Compound & Space group & Method & Remark & Result & experimental value \\
\hline
Bi1 Cd1 I1 O2 & P4mm, no. 99 & HSE06 & - & calculated direct band gap 3.08 eV & Bi1 Cd1 I1 O2 (alloy, I4/mmm): band gap = 2.52 eV (nanostructure, optical absorption edge) \\
F4 Te4 Zr3 & P3m1, no. 156 & HSE06 & - & calculated direct band gap 1.03 eV & - \\
Cs$_{2}$WO$_{4}$ (cesium tungstate) & R3m, no. 160 & HSE06 & - & calculated direct band gap 5.56 eV; ρ 3.85 g/cm³; formation energy with respect to competing phases 54 meV atom⁻¹ & - \\
GaV(OH)6 & P1 & r²SCAN+U+rVV10 & - & calculated direct band gap 1.71 eV & - \\
Li1 P1 Sn1 & R$\bar{3}$m, no. 166 & HSE06 & - & calculated direct band gap 1.94 eV & - \\
Na2NiP2 & Cmcm & HSE06 & - & calculated direct band gap 1.25 eV & - \\
ReSeS (rhenium sulfide selenide) & F$\bar{4}$3m, no. 216 & HSE06 & - & calculated direct band gap 1.67 eV & ReSeS (alloy, P-1): optical gap = 1.39 eV (exciton peak in optical absorption) \\
Ag1 Ga1 Se4 Si1 & P1, no. 1 & r2SCAN & - & calculated direct band gap 2.09 eV & - \\
Hg1 Na2 S2 & C2/m, no. 12 & HSE06 & - & calculated direct band gap 2.93 eV & - \\
BaGa$_{2}$GeS$_{6}$ (BGGS) & P1, no. 1 & HSE06 & - & calculated direct band gap 3.85 eV & BaGa2GeS6 (trigonal, R3): band gap = 3.26 eV \\
CaPb4(PO4)3(OH) & P63 & HSE06 & - & calculated direct band gap 5.38 eV; calculated SOC-corrected band gap 4.88 eV & - \\
Tl2CO3 & C2/m & HSE06 & - & calculated direct band gap 4.02 eV & - \\
elpasolite cesium sodium bismuth chloride & - & HSE06 & - & calculated direct band gap 4.85 eV & - \\
HgBr2 & P-3m1 & HSE06 & - & calculated direct band gap 2.82 eV & HgBr2 (Cmc21): band gap = 3.3 eV \\
Cu1 Mg1 Ni3 O5 & C2/m, no. 12 & r²SCAN+rVV10 & - & calculated direct band gap 1.03 eV & - \\
Li1 N4 Na1 Nb2 & R$\bar{3}$m, no. 166 & r2SCAN & - & calculated direct band gap 1.63 eV & - \\
Mg3Cd2Te5 & C2 & r²SCANh & - & calculated direct band gap 2.78 eV; ρ 4.55 g/cm³; formation energy with respect to competing phases 2 meV atom⁻¹ & - \\
As1 Ir2 Sb1 Te2 & P2$_{1}$, no. 4 & HSE06 & - & calculated direct band gap 1.65 eV & - \\
Cr1 Rb1 Se2 & R3m, no. 160 & HSE06 & - & calculated direct band gap 2.14 eV & - \\
Ag1 Te2 Tm1 & P$\bar{3}$m1, no. 164 & HSEsol & 4f levels left out & calculated direct band gap 1.77 eV & - \\
ilmenite-type sodium niobium oxide & R$\bar{3}$, no. 148 & HSE06 & - & calculated direct band gap 5.66 eV & NaNbO3 (Pbcm): smallest direct gap = 4.45 eV (295 K, spectroscopic ellipsometry) \\
CI$_{4}$ (carbon tetraiodide) & I$\bar{4}$2m, no. 121 & HSE06 & - & calculated direct band gap 1.84 eV & - \\
Ga6 O9 Pt1 Si2 & Fm$\bar{3}$m, no. 225 & r2SCAN & - & calculated direct band gap 2.56 eV & - \\
F4 Lu1 Tl1 & Pnma, no. 62 & HSE06 & - & calculated direct band gap 3.88 eV; calculated SOC-corrected band gap 3.73 eV; ρ 8.17 g/cm³; formation energy with respect to competing phases 33 meV atom⁻¹ & - \\